DFT results

[r2SCAN+D3(BJ)] SiGe5N8 in #6: calculated widest gap near the Fermi level = 2.776 eV, calculated gap between filled and empty levels = 2.776 eV
[DFT-PBE] Cd3Zn2S3Se2 in #8, Bi_{S} center (next to 1 Cd and 3 Zn), 1/9 substitution (remark: doubtful: the moment doesn't fit the electron count, so bands are partly filled on this k-mesh): calculated widest gap near the Fermi level = 0.406 eV, calculated gap between filled and empty levels = 0.000 eV
[rev-vdW-DF2] WMoSe4 in #187, V_{Mo}^{×} center, 24 atoms/cell: calculated widest gap near the Fermi level = 0.310 eV, calculated gap between filled and empty levels = 0.000 eV; vs measured: Mo0.5W0.5Se2 (monolayer, P63/mmc): optical gap 1.57 eV (monolayer, 300 K, photoluminescence)
[HSE06@PBE] Rb2Al2As2O7 in #44: calculated widest gap near the Fermi level = 4.774 eV, calculated gap between filled and empty levels = 4.774 eV
[PBE+D3] BaMg2Bi2 in #164, with +1.5% equibiaxial strain applied parallel to (0001): calculated widest gap near the Fermi level = 0.449 eV, calculated gap between filled and empty levels = 0.449 eV
[hybrid DFT (HSE06)] BaZrO3 (BZO) in #123, V_{Ba}^{×} center, 30-atom supercell at +1.5% (001) epitaxial strain: calculated widest gap near the Fermi level = 3.929 eV, calculated gap between filled and empty levels = 0.000 eV, net spin moment of the cell = 2 μB, largest spin moment on one atom = 0.271 μB; vs measured: undoped BaZrO3 (cubic perovskite, Pm-3m): band gap 4.76 eV (UV-visible transmittance)
[HSEsol] InGaAl2N4 in #156, Mg_{Ga} center, 1/4 substitution: calculated widest gap near the Fermi level = 2.289 eV, calculated gap between filled and empty levels = 0.000 eV
[PBE+D3(BJ)] Sn2S3Se in #156, H_{i}^{×} center, 24 atoms/cell: calculated widest gap near the Fermi level = 0.450 eV, calculated gap between filled and empty levels = 0.000 eV
[DFT-PBE] InGa5P5As in #156: calculated widest gap near the Fermi level = 0.722 eV, calculated gap between filled and empty levels = 0.722 eV
[DFT (LDA)] rhombohedral GaBP2 in R3m, Zn substituting for B, under +1.6% of biaxial strain in the (0001) plane ({111} on the underlying cubic axes), 14.3% Zn: calculated widest gap near the Fermi level = 0.799 eV, calculated gap between filled and empty levels = 0.000 eV
[DFT (r2SCAN)] In2AsSb in #115, V_{Sb}^{×} center, 32 atoms/cell: calculated widest gap near the Fermi level = 0.281 eV, calculated gap between filled and empty levels = 0.000 eV; vs measured: InAs0.50Sb0.50 (alloy, zinc blende, F-43m): band gap 0.11 eV (film, 5 K, magneto-infrared transmission)
[HSE06@PBE] Ga3AlP3As in #38, In_{Al} center, 1/4 substitution: calculated widest gap near the Fermi level = 1.810 eV, calculated gap between filled and empty levels = 1.810 eV
[B3LYP] B1 strontium monotelluride: calculated widest gap near the Fermi level = 3.084 eV, calculated gap between filled and empty levels = 3.084 eV; vs measured: smallest direct gap 3.6 eV (optical spectroscopy)
[r2SCAN+D3(BJ)] BiSbTe3, Si_{Bi} center in a sheet, 25% Si-doped (remark: doubtful: the moment doesn't fit the electron count, so bands are partly filled on this k-mesh): calculated widest gap near the Fermi level = 0.565 eV, calculated gap between filled and empty levels = 0.000 eV
[WC] Sn3SiC4 in #215, H_{i}^{×} center, 32 atoms/cell: calculated widest gap near the Fermi level = 1.489 eV, calculated gap between filled and empty levels = 0.000 eV
[r2SCANh] GeC3O8 in C2, B substituting for C (site 2 of 2), 1 in 6: calculated widest gap near the Fermi level = 5.234 eV, calculated gap between filled and empty levels = 0.480 eV, net spin moment of the cell = 1 μB, largest spin moment on one atom = 0.171 μB
[rev-vdW-DF2] Ga4Se3S in #156: calculated widest gap near the Fermi level = 0.790 eV, calculated gap between filled and empty levels = 0.790 eV
[PBEsol0] Ga3P2As in I-4m2, neutral Ga vacancy (next to 4 P), 30-atom cell: calculated widest gap near the Fermi level = 1.769 eV, calculated gap between filled and empty levels = 0.000 eV
[HSE06@PBE] GaAl2B3N6 in #8: calculated widest gap near the Fermi level = 2.865 eV, calculated gap between filled and empty levels = 2.865 eV
[HSE06@PBE] β-NaS in P63/mmc, neutral S interstitial, under +1% of biaxial strain in the (0001) plane, 32-atom cell: calculated widest gap near the Fermi level = 2.417 eV, calculated gap between filled and empty levels = 2.417 eV
[HSE06@PBE] CdZnSeTe in #8: calculated widest gap near the Fermi level = 0.871 eV, calculated gap between filled and empty levels = 0.871 eV
[DFT (LDA)] SrCa2F6 in #139, In_{Ca} center, 10% In-doped: calculated widest gap near the Fermi level = 3.775 eV, calculated gap between filled and empty levels = 0.210 eV
[mBJ] InGaS2 in #31, V_{Ga}^{×} center, 32 atoms/cell (remark: doubtful): calculated widest gap near the Fermi level = 0.999 eV, calculated gap between filled and empty levels = 0.258 eV
[DFT-PBE] Sc6InN7 in #71, V_{Sc}^{×} center (site 3 of 3), 28 atoms/cell: calculated widest gap near the Fermi level = 0.971 eV, calculated gap between filled and empty levels = 0.000 eV